Calculated properties

orthorhombic NaRhTl2 (Cmcm, #63) / DFT (r2SCAN) / density: 9.72 g/cm³ / cohesive energy: 2.74 eV/atom / states at Fermi level: 0.42 per eV per atom
zinc-blende ZnS (F-43m), +2.4% biaxial strain in the (001) plane / DFT (PBEsol) / volume: 19.5 Å³/atom; vs measured: unstrained ZnS (F-43m): volume = 20.51 Å³/atom (diffraction)
orthorhombic WMoTe4 (Pmma, #51), 2D slab, N = 2 layers / vdW-DF / cleavage energy: 0.28 J/m2
YHfO3F (P21/c) / r²SCANh / calculated least direct gap: 5.88 eV / calculated band gap with spin-orbit coupling: 5.88 eV / density: 7.27 g/cm³ / energy above competing phases: 35 meV/atom